crystal & space group & theory & volume [Å³/atom] & observed \\
\hline
In$_3$AlGa$_2$P$_5$As & P1, No. 1 & PET-OMAD-S (machine-learned potential) & 23.1 & - \\
Cs$_2$HgSiO$_4$ & I-4, No. 82 & r2SCAN+rVV10 & 18.4 & - \\
AgBiS$_2$ & Fd-3m, No. 227 & r2SCAN+rVV10 & 22.0 & AgBiS2 (P-3m1): volume 22.79 Å³/atom (diffraction) \\
WSi$_2$ & Cmcm, No. 63 & DFT-PBE & 15.1 & WSi2 (I4/mmm): volume 13.48 Å³/atom (diffraction) \\
NaTa$_3$O$_8$ & Ibam, No. 72 & DFT (r2SCAN) & 11.0 & volume 11.05 Å³/atom (diffraction) \\
KPd$_2$Ge$_2$ & I4/mmm, No. 139 & DFT (r2SCAN) & 20.6 & - \\
TaAl3 & P4/mmm & DFT-PBE & 16.8 & TaAl3 (I4/mmm): volume 15.75 Å³/atom (293 K, diffraction) \\
Rb$_3$La$_2$Ir$_2$O$_{12}$ & P-4m2, No. 115 & DFT (r2SCAN) & 16.4 & - \\